Simulation summary

Zr7As4 (C2/m) by r2SCAN meta-GGA -> energy above hull 0.0 meV/atom, cohesive energy 5.79 eV/atom, states at Fermi level 0.61 per eV per atom, unenhanced Sommerfeld coefficient 15.7 mJ/(mol K²), density 7.08 g/cm³
Ca2ScRh5Ge2 (P4/mbm) by r2SCAN meta-GGA -> energy above hull 73 meV/atom, cohesive energy 5.04 eV/atom, states at Fermi level 0.33 per eV per atom, unenhanced Sommerfeld coefficient 7.9 mJ/(mol K²), density 7.59 g/cm³
Ba3Ir2Sn4 (C2/m) by r2SCAN meta-GGA -> energy above hull 56 meV/atom, cohesive energy 4.31 eV/atom, states at Fermi level 0.53 per eV per atom, unenhanced Sommerfeld coefficient 11.34 mJ/(mol K²), density 7.77 g/cm³, formation energy with spin-orbit coupling -0.593 eV/atom
Zr4MnS8 (R-3m) by r2SCAN meta-GGA -> energy above hull 26 meV/atom, cohesive energy 5.51 eV/atom, states at Fermi level 0.32 per eV per atom, unenhanced Sommerfeld coefficient 9.8 mJ/(mol K²), density 4.03 g/cm³
RhPt9In2 (P4/mmm) by r2SCAN meta-GGA -> energy above hull 16 meV/atom, cohesive energy 5.40 eV/atom, states at Fermi level 0.89 per eV per atom, unenhanced Sommerfeld coefficient 25.1 mJ/(mol K²), density 18.3 g/cm³, formation energy with spin-orbit coupling -0.260 eV/atom
La5Fe2Au (I4/mcm) by r2SCAN meta-GGA -> energy above hull 121 meV/atom, cohesive energy 4.17 eV/atom, states at Fermi level 0.96 per eV per atom, unenhanced Sommerfeld coefficient 18.08 mJ/(mol K²), density 7.42 g/cm³, formation energy with spin-orbit coupling -0.127 eV/atom
Mn4ZnSe8 (F-43m) by r2SCAN meta-GGA -> energy above hull 22 meV/atom, cohesive energy 3.38 eV/atom, states at Fermi level 0.34 per eV per atom, unenhanced Sommerfeld coefficient 10.4 mJ/(mol K²), density 5.35 g/cm³
CoTe2 (Pa-3) by r2SCAN meta-GGA -> energy above hull 22 meV/atom, cohesive energy 3.23 eV/atom, states at Fermi level 0.27 per eV per atom, unenhanced Sommerfeld coefficient 1.89 mJ/(mol K²), density 8.05 g/cm³, formation energy with spin-orbit coupling -0.137 eV/atom [measured: CoTe2 (Pnnm): Sommerfeld coefficient 12.45 mJ/(mol K²) (below 7 K, from the heat capacity, on a single crystal), formation enthalpy -19.5 kcal/mol (measured at 603-723 K, corrected to 298 K with estimated heat capacity change, emf cell); CoTe2 (marcasite, Pnnm): cohesive energy 3.1 eV per atom (atomization enthalpy at 298 K, emf cell), density 8 g/cm³ (from X-ray cell)]
In2Pt3Sc (Cmmm) by r2SCAN meta-GGA -> energy above hull 83 meV/atom, cohesive energy 5.14 eV/atom, states at Fermi level 0.27 per eV per atom, unenhanced Sommerfeld coefficient 3.84 mJ/(mol K²), density 13.48 g/cm³, formation energy with spin-orbit coupling -0.792 eV/atom
Ba2ScCmO6 (Fm-3m) by r2SCAN meta-GGA -> energy above hull 12 meV/atom, cohesive energy 5.98 eV/atom, states at Fermi level 0.25 per eV per atom, unenhanced Sommerfeld coefficient 0.70 ×10⁻⁴ k_B/K per atom, density 7.22 g/cm³, net moment 5 μB per formula unit
Ir2RhV (Cmcm) by r2SCAN meta-GGA -> energy above hull 0.0 meV/atom, cohesive energy 6.61 eV/atom, states at Fermi level 0.40 per eV per atom, unenhanced Sommerfeld coefficient 3.80 mJ/(mol K²), density 16.37 g/cm³, formation energy with spin-orbit coupling -0.518 eV/atom
PtTeSe (P21/m) by r2SCAN+rVV10 -> energy above hull 19 meV/atom, cohesive energy 4.19 eV/atom, states at Fermi level 0.32 per eV per atom, unenhanced Sommerfeld coefficient 2.25 mJ/(mol K²), density 9.68 g/cm³, formation energy with spin-orbit coupling -0.398 eV/atom